Computed values

As measured, YAuSi (P63mc) has a volume of 20.03 Å³/atom (diffraction). At the hybrid DFT (HSE06) level, YAuSi in P63/mmc shows a volume of 20.6 Å³ per atom.
According to DFT (r2SCAN), intermetallic PrTi2Al20 in Fd-3m, #227 has a mean Bader basin volume (Pr) of 20.4 Å³, a mean Bader basin volume (Ti) of 11.4 Å³ and a mean Bader basin volume (Al) of 17.4 Å³.
At the DFT (r2SCAN) level, the zirconium gold oxide Zr2AuO in Cmcm, #63 shows a plasma frequency of 3.48 eV, a rms Fermi velocity of 3.72 ×10⁵ m/s, a resistivity times mean free path of 16.5 ×10⁻¹⁶ Ω m², a lowest plasma frequency of 2.61 eV, a highest plasma frequency of 3.96 eV and a resistivity times mean free path along best axis of 13.2 ×10⁻¹⁶ Ω m².
At the revPBE0 level, Ac2HfN2O2 in I4/mmm, #139 shows a calculated smallest direct gap of 2.842 eV and a median energy of the optical transitions of 8.721 eV.
According to hybrid DFT (HSE06), an interstitial nitrogen atom in non-crystalline O60Sc40 (mean of the individual site values) (remark: this method missed its lab check; a learned potential made the glass) has a vertical level above valence band (charge -1 to 0) of 1.04 eV, a vertical level below conduction band (charge -1 to 0) of 4.42 eV, a vertical level above valence band (charge -2 to -1) of 0.81 eV, a vertical level below conduction band (charge -2 to -1) of 4.65 eV, a vertical level above valence band (charge -2 to -3) of 4.21 eV and a vertical level below conduction band (charge -2 to -3) of 1.25 eV.
According to r2SCAN+rVV10, SrHfAs2 in R3m has a mean Bader charge (Sr) of 1.38 e, a mean Bader charge (Hf) of 1.88 e and a mean Bader charge (As) of -1.63 e.
According to r2SCAN+rVV10, amorphous N52Si48 at 2.686 g/cm³ (remark: a learned potential made the glass) has an electronic dielectric constant of 5.10 and a static dielectric constant of 9.37.
At the DFT (r2SCAN) level, the platinum aluminum tantalum oxide PtAlTaO6 in P42nm, #102 shows a volume of 10.5 Å³ per atom.
According to r2SCAN+rVV10, TlAgI3 in P21/m has an interband ε2 (3 eV) of 0.42 and an interband ε2 (5 eV) of 8.7.
At the r2SCAN+rVV10 level, La6SbSe2S3 in C2/m, #12 shows a wavelength (dip in reflectance) of 600 nm and a reflectance (dip in reflectance) of 16 %.
At the DFT (r2SCAN) level, the cesium uranium molybdenum oxide Cs4U3Mo3O20 in P1, #1 shows a shear modulus of 15.0 GPa, a Young's modulus of 38.5 GPa, a Poisson ratio of 0.29, a density of 5.34 g/cm³, a hydrostatic bulk modulus of 26.4 GPa and a universal anisotropy index of 1.7.
According to DFT (r2SCAN), BiMg2SbO6 in R3, #146 has a nearest neighbours (Sb–O) of 1.99 Å, a nearest neighbours (Mg–O) of 2.03 Å and a nearest neighbours (Bi–O) of 2.26 Å.